* BaSi in Cmcm: DFT (r2SCAN) atomic volume 31.6 Å³ per atom [measured: volume = 30.97 Å³/atom (diffraction)]
* orthorhombic Au1 Cu1 O2 in Imma: DFT (r2SCAN) atomic volume 13.7 Å³ per atom
* Ho2CrO6 in I41/acd: DFT (r2SCAN) atomic volume 12.3 Å³ per atom
* β-CsCl: DFT (PBEsol) atomic volume 41.0 Å³ per atom [measured: volume = 43.24 Å³/atom (diffraction)]